Simulation summary

When KTlBr2 in P4/mmm is calculated with r2SCAN, the orientation-averaged linear thermal expansion coefficient α_L(300 K) is 34.45 10⁻⁶/K, the macroscopic Grüneisen parameter at 300 K is 1.640, the C_p at 300 K is 103.64 J/(mol K) and the entropy at 298.15 K is 218.76 J/(mol K).

We ran PET-OMAD-S (machine-learned potential) on LuGaB2O6 in R-3 and found that its orientation-averaged linear thermal expansion coefficient α_L(300 K) is 4.330 10⁻⁶/K, its macroscopic Grüneisen parameter at 300 K is 0.686, its C_p at 300 K is 164.4 J/(mol K) and its entropy at 298.15 K is 163.8 J/(mol K).

When lonsdaleite (carbon) (C) in P6_3/mmc is calculated with r2SCAN, the orientation-averaged linear thermal expansion coefficient α_L(300 K) is 0.987 10⁻⁶/K, the macroscopic Grüneisen parameter at 300 K is 0.739, the C_p at 300 K is 6.174 J/(mol K) and the entropy at 298.15 K is 2.289 J/(mol K). In the lab, C (diamond, Fd-3m) shows a Grüneisen parameter of 1.1 (298 K, from expansion) and a heat capacity of 6.13 J/(mol K) (298 K). In the lab, C (phase not stated) shows a linear thermal expansion coefficient of 1 10⁻⁶/K and a standard entropy of 5.74 J/(mol K) (element's reference state).

We ran PET-OMAD-S (machine-learned potential) on Sr2GaNbO6 in I4/m (remark: doubtful: the cell is unstable against strain in DFT) and found that its orientation-averaged linear thermal expansion coefficient α_L(300 K) is 10.54 10⁻⁶/K, its macroscopic Grüneisen parameter at 300 K is 1.868, its C_p at 300 K is 206.3 J/(mol K) and its entropy at 298.15 K is 225.7 J/(mol K).

We ran PET-OMAD-S (machine-learned potential) on rock-salt indium monotelluride (InTe) and found that its orientation-averaged linear thermal expansion coefficient α_L(300 K) is 24.24 10⁻⁶/K, its macroscopic Grüneisen parameter at 300 K is 2.341, its C_p at 300 K is 51.74 J/(mol K) and its entropy at 298.15 K is 100.84 J/(mol K). Measurements on InTe (I4/mcm) find a heat capacity of 50.68 J/(mol K) (298.15 K, adiabatic calorimetry) and a standard entropy of 105.7 J/(mol K) (298 K).

We ran PBEsol on hcp ruthenium (Ru) and found that its orientation-averaged linear thermal expansion coefficient α_L(300 K) is 5.780 10⁻⁶/K, its linear thermal expansion coefficient perpendicular to the c axis at 300 K is 5.380 10⁻⁶/K, its linear thermal expansivity along c at 300 K is 6.579 10⁻⁶/K, its macroscopic Grüneisen parameter at 300 K is 2.061, its C_p at 300 K is 23.76 J/(mol K) and its entropy at 298.15 K is 27.45 J/(mol K). Experiment gives it a linear thermal expansion coefficient of 6.4 10⁻⁶/K (polycrystal, 298 K, CRC Handbook value), a linear thermal expansion coefficient of 6.7 10⁻⁶/K (hcp, in the basal plane, 300 K), a linear thermal expansion coefficient of 8.7 10⁻⁶/K (along c, 300 K), a heat capacity of 24.1 J/(mol K) (293 K) and a standard entropy of 6.82 cal/(mol K) (298 K, low-temperature calorimetry).

We ran PBEsol on B2 ruthenium aluminide (RuAl) and found that its orientation-averaged linear thermal expansion coefficient α_L(300 K) is 7.841 10⁻⁶/K, its macroscopic Grüneisen parameter at 300 K is 1.825, its C_p at 300 K is 45.86 J/(mol K) and its entropy at 298.15 K is 50.84 J/(mol K).

When CdO in Fm-3m is calculated with r2SCAN, the orientation-averaged linear thermal expansion coefficient α_L(300 K) is 11.59 10⁻⁶/K, the macroscopic Grüneisen parameter at 300 K is 1.871, the C_p at 300 K is 45.10 J/(mol K) and the entropy at 298.15 K is 55.28 J/(mol K). When CdO (Fm-3m) is measured, the linear thermal expansion coefficient is 13.2 10⁻⁶/K (293 K), the heat capacity is 43.6 J/(mol K) (rock-salt, 298 K) and the standard entropy is 54.8 J/(mol K) (fcc, 298 K).

When Nb3Pd in Pm-3n is calculated with r2SCAN, the orientation-averaged linear thermal expansion coefficient α_L(300 K) is 6.646 10⁻⁶/K, the macroscopic Grüneisen parameter at 300 K is 1.665, the C_p at 300 K is 99.28 J/(mol K) and the entropy at 298.15 K is 143.40 J/(mol K).

When Co2SiGe3 in Pn-3m is calculated with PET-OMAD-S (machine-learned potential), the orientation-averaged linear thermal expansion coefficient α_L(300 K) is 13.98 10⁻⁶/K, the macroscopic Grüneisen parameter at 300 K is 2.338, the C_p at 300 K is 141.48 J/(mol K) and the entropy at 298.15 K is 169.62 J/(mol K).

We ran PBEsol on B2 ScCu in Pm-3m and found that its orientation-averaged linear thermal expansion coefficient α_L(300 K) is 13.13 10⁻⁶/K, its macroscopic Grüneisen parameter at 300 K is 1.580, its C_p at 300 K is 49.54 J/(mol K) and its entropy at 298.15 K is 74.70 J/(mol K).

When NaCl-type tin arsenide (SnAs) is calculated with PET-OMAD-S (machine-learned potential), the orientation-averaged linear thermal expansion coefficient α_L(300 K) is 18.54 10⁻⁶/K, the macroscopic Grüneisen parameter at 300 K is 2.215, the C_p at 300 K is 50.56 J/(mol K) and the entropy at 298.15 K is 88.02 J/(mol K).

We ran PET-OMAD-S (machine-learned potential) on CaMg3Te4 in Pm-3m and found that its orientation-averaged linear thermal expansion coefficient α_L(300 K) is 24.36 10⁻⁶/K, its macroscopic Grüneisen parameter at 300 K is 2.187, its C_p at 300 K is 201.92 J/(mol K) and its entropy at 298.15 K is 329.52 J/(mol K).

When copper germanium sulfide (Cu2GeS3) in Imm2 is calculated with r2SCAN, the orientation-averaged linear thermal expansion coefficient α_L(300 K) is 10.71 10⁻⁶/K, the macroscopic Grüneisen parameter at 300 K is 1.278, the C_p at 300 K is 137.64 J/(mol K) and the entropy at 298.15 K is 185.10 J/(mol K). Experimentally, Cu2GeS3 (Cc) has a standard entropy of 190.3 J/(mol K) (298 K, EMF with Cu4RbCl3I2 solid electrolyte). Experimentally, Cu2GeS3 (cubic, F-43m) has a linear thermal expansion coefficient of 7.2 10⁻⁶/K (300 K, high-temperature allotrope). Experimentally, Cu2GeS3 (high-temperature, F-43m) has a heat capacity of 151 J/(mol K) (300 K).

When B1 yttrium antimonide (YSb) is calculated with PET-OMAD-S (machine-learned potential), the orientation-averaged linear thermal expansion coefficient α_L(300 K) is 10.45 10⁻⁶/K, the macroscopic Grüneisen parameter at 300 K is 1.483, the C_p at 300 K is 48.98 J/(mol K) and the entropy at 298.15 K is 78.74 J/(mol K).

When Zr2Si2SeS in P4mm is calculated with PBEsol, the orientation-averaged linear thermal expansion coefficient α_L(300 K) is 8.057 10⁻⁶/K, the macroscopic Grüneisen parameter at 300 K is 1.343, the C_p at 300 K is 134.82 J/(mol K) and the entropy at 298.15 K is 149.16 J/(mol K).

We ran r2SCAN on cubic BaNbO3 and found that its orientation-averaged linear thermal expansion coefficient α_L(300 K) is 6.905 10⁻⁶/K, its macroscopic Grüneisen parameter at 300 K is 1.554, its C_p at 300 K is 103.50 J/(mol K) and its entropy at 298.15 K is 109.25 J/(mol K).

When HfPd2Al in P6_3/mmc is calculated with PET-OMAD-S (machine-learned potential), the orientation-averaged linear thermal expansion coefficient α_L(300 K) is 8.522 10⁻⁶/K, the macroscopic Grüneisen parameter at 300 K is 1.652, the C_p at 300 K is 94.96 J/(mol K) and the entropy at 298.15 K is 136.48 J/(mol K). When HfPd2Al (cubic Heusler, Fm-3m) is measured, the linear thermal expansion coefficient is 14 10⁻⁶/K (293 to 723 K, high-temperature powder x-ray diffraction).

When ZrOs in R-3m is calculated with PBEsol, the orientation-averaged linear thermal expansion coefficient α_L(300 K) is 5.647 10⁻⁶/K, the macroscopic Grüneisen parameter at 300 K is 1.676, the C_p at 300 K is 47.82 J/(mol K) and the entropy at 298.15 K is 65.48 J/(mol K).

When Ti3AlC in Pm-3m is calculated with PBEsol, the orientation-averaged linear thermal expansion coefficient α_L(300 K) is 6.148 10⁻⁶/K, the macroscopic Grüneisen parameter at 300 K is 1.244, the C_p at 300 K is 103.90 J/(mol K) and the entropy at 298.15 K is 107.90 J/(mol K).

We ran PBEsol on AlInN2 in P-4m2 and found that its orientation-averaged linear thermal expansion coefficient α_L(300 K) is 3.602 10⁻⁶/K, its macroscopic Grüneisen parameter at 300 K is 0.786, its C_p at 300 K is 70.60 J/(mol K) and its entropy at 298.15 K is 65.72 J/(mol K).

We ran PBEsol on ZrTi3 in Pm-3m and found that its orientation-averaged linear thermal expansion coefficient α_L(300 K) is 8.486 10⁻⁶/K, its macroscopic Grüneisen parameter at 300 K is 1.198, its C_p at 300 K is 100.92 J/(mol K) and its entropy at 298.15 K is 148.64 J/(mol K).

We ran r2SCAN on In4Bi3P in P-43m and found that its orientation-averaged linear thermal expansion coefficient α_L(300 K) is 5.296 10⁻⁶/K, its macroscopic Grüneisen parameter at 300 K is 0.574, its C_p at 300 K is 193.20 J/(mol K) and its entropy at 298.15 K is 366.56 J/(mol K).

When Pt2SO in Fmmm is calculated with r2SCAN, the orientation-averaged linear thermal expansion coefficient α_L(300 K) is 4.700 10⁻⁶/K, the macroscopic Grüneisen parameter at 300 K is 0.955, the C_p at 300 K is 83.64 J/(mol K) and the entropy at 298.15 K is 103.92 J/(mol K).